Calculated properties

formula; symmetry; system; functional; remark; result; experimental value
Zr4FeRu3; P4/mmm, no. 123; -; DFT (r2SCAN); -; "EFG V_zz (Fe) 0.35 ×10²¹ V/m²; asymmetry parameter η of the Fe EFG tensor 0.00"; -
Cu(111) covered by Ti4O5(001); -; -; r2SCAN+rVV10; -; "W_sep 2.08 J m⁻²; shortest interfacial contact distance 2.49 angstrom; CPD -2.86 eV"; -
K4AuCl3; Pm-3m; -; PET-MAD-S 1.6 (machine-learned potential); -; "longitudinal wave velocity of the polycrystalline aggregate 3.243 km/s; speed of sound (shear waves, polycrystal) 1.917 km/s; Debye temperature Θ_D from the average sound velocity 197.9 K"; -
Fe2InS2; I4/mmm; -; PET-OMat-S (machine-learned potential); -; volume per atom 18 Å³/atom; -
Co5NiPt6; Immm, no. 71; -; DFT (r2SCAN); -; "average Bader charge of Co 0.59 e; average Bader charge of Ni 0.37 e; average Bader charge of Pt -0.56 e"; -
BaZn3V2O8(OH)2; R-3m, no. 166; -; DFT (r2SCAN); -; "DOS effective mass m_d* of the conduction band 6.7 mₑ; CB effective density of states at 300 K 4.4e+20 cm^-3; energy of the next conduction band above the lowest one 0.16 eV; effective mass of a hole (m*_h) 2.7 mₑ; density-of-states mass m_d* for holes 4.9 mₑ; effective DOS N_v (T = 300 K) 2.8e+20 cm^-3"; -
ZrPdZn; Cmcm, no. 63; -; DFT (r2SCAN); -; "Zr 4d projected DOS at the Fermi level (states/eV per Zr atom) 1.09; Pd 4d projected DOS at the Fermi level (states/eV per Pd atom) 0.17; Zn 3d projected DOS at the Fermi level (states/eV per Zn atom) 0.011"; -
InB5P6; R3; -; GFN1-xTB (tight binding); -; lowest optical phonon frequency at Γ (imaginary shown as negative) 96.44 cm^-1; -
BaSrMgSi2O7; P21, no. 4; -; DFT (r2SCAN); signs depend on the cell's orientation; "piezoelectric stress coefficient e14 -0.16 C m⁻²; piezoelectric stress coefficient e16 -0.06 C m⁻²; piezoelectric stress coefficient e21 -0.18 C m⁻²; piezoelectric stress coefficient e22 -0.17 C m⁻²; piezoelectric stress coefficient e23 -0.01 C m⁻²; piezoelectric stress coefficient e25 0.05 C m⁻²"; -
Y4SiO8; C2/m; at 1.5 GPa; DFT (PBEsol); -; average electron effective mass 0.56 mₑ; -
H6O2ICl; R3m, no. 160; -; r2SCAN+D3(BJ); -; volume per atom 14 Å³/atom; -
monoclinic LaPO4; -; -; PBE0; -; formation energy per atom -3.2 eV per atom; formation enthalpy -1994 kJ/mol (powder, 298 K, oxide melt solution calorimetry)